First-principles data

Task: estimate the PBEsol result for the (001) facet of Ni<sub>8</sub>W (I4/mmm, No. 139) (slab thickness = 7.1 Å).
Answer: N(E) within ~0.2 eV of E<sub>F</sub> 1.559 states/eV per atom

Q: What does HSEsol+SOC give for In<sub>2</sub>Rh<sub>4</sub>HfSi (P4/mmm, No. 123)?
A: The N(E) within ~0.2 eV of E<sub>F</sub> is 0.358 states/eV per atom.

Q: What does LDA give for hcp nickel (P6<sub>3</sub>/mmc, No. 194) ([1-100], [11-20] shear strain component = +4.5%)?
A: The N(E) within ~0.2 eV of E<sub>F</sub> is 1.980 states/eV per atom, the mean Fermi velocity ⟨v<sub>F</sub>⟩ is 1.995 10⁵ m/s, the spin polarization P close to the Fermi level is -81.96 %, the max. atomic spin moment m<sub>s</sub> is 0.637 Bohr magnetons, the E<sub>strained</sub> − E<sub>unstrained</sub> is 7.137 meV/atom and the shear stress is 4.883 GPa.
In experiments on unstrained Ni (Fm-3m), the ordered moment is 0.6 μB (for Ni, reduced to saturation at 0 K).

Task: estimate the r²SCAN result for LaRhSi (P4/nmm) (on the lattice of CaRhSi).
Answer: N(E) within ~0.2 eV of E<sub>F</sub> 0.674 states/eV per atom